{"formula": "orthorhombic CuCN2", "sg": "Cmcm, #63", "case": "in the NiCN2 lattice", "xc": "DFT-HSE06", "remark": "doubtful: the cells may be in different spin or electronic states, so their differences needn't come from the stated change", "max. Γ phonon freq. (computed cell) [cm^-1]": 2038}
{"formula": "tetragonal AuAgTa3", "sg": "I4mm, #107", "xc": "EAM (force field)", "remark": "doubtful: it relaxed to a cell whose proportions differ from the given one's by over 8%", "max. Γ phonon freq. (computed cell) [cm^-1]": 162.1, "E_mix (ref. Ta3Au2 and Ta3Ag2, both I4/mmm) [meV atom⁻¹]": -5.909}
{"formula": "Ag3AuTe2", "sg": "R32", "xc": "PET-OMat-S (machine-learned potential)", "max. Γ phonon freq. (computed cell) [cm^-1]": 179.3}
{"formula": "LaAlS2", "sg": "Pm", "xc": "DFT-PBEsol", "max. Γ phonon freq. (computed cell) [cm^-1]": 395.4}
{"formula": "rhombohedral perovskite CrLaO3", "measured": "CrLaO3 (Pnma): ordered moment = 2.8 μB (powder, for Cr, neutron diffraction)", "xc": "DFT-PBEsol", "remark": "not the ground state", "max. Γ phonon freq. (computed cell) [cm^-1]": 693.5, "largest local magnetic moment (spin contribution) [μ_B]": 2.420}
{"formula": "orthorhombic Cd3MgSeTeS2", "sg": "Amm2, #38", "xc": "DFT-HSE06", "max. Γ phonon freq. (computed cell) [cm^-1]": 333.4, "E_mix (ref. MgCd3SeTe3 and MgCd3SeS3, both Amm2) [meV atom⁻¹]": 27.64}
{"formula": "hexagonal Ni3Sb", "sg": "P63/mmc, #194", "xc": "MACE-MPA-0 (machine-learned potential)", "max. Γ phonon freq. (computed cell) [cm^-1]": 219.5}
{"formula": "BeZnIBr3", "sg": "P1", "xc": "r2SCAN+D3(BJ)", "max. Γ phonon freq. (computed cell) [cm^-1]": 487.0, "E_mix (ref. BeZnI4 and BeZnBr4, both I222) [meV atom⁻¹]": 3.565}
{"formula": "monoclinic Bi2Au2K3Cs", "sg": "Pm, #6", "xc": "DFT-r2SCAN", "max. Γ phonon freq. (computed cell) [cm^-1]": 149.6}
{"formula": "tetragonal SnGeS4", "sg": "I-4, #82", "xc": "DFT-PBEsol", "max. Γ phonon freq. (computed cell) [cm^-1]": 401.1, "E_mix (ref. GeS2 and SnS2, both I-42d) [meV atom⁻¹]": -4.525}
{"formula": "tetragonal Ca2RbCsAsSb", "sg": "P4mm, #99", "xc": "DFT-PBEsol", "max. Γ phonon freq. (computed cell) [cm^-1]": 233.1, "E_mix (ref. Cs2Ca2AsSb and Rb2Ca2AsSb, both P4mm) [meV atom⁻¹]": 2.287}
{"formula": "triclinic HfSeS4", "sg": "P-1, #2", "xc": "HSE06+D3(BJ)", "max. Γ phonon freq. (computed cell) [cm^-1]": 355.6}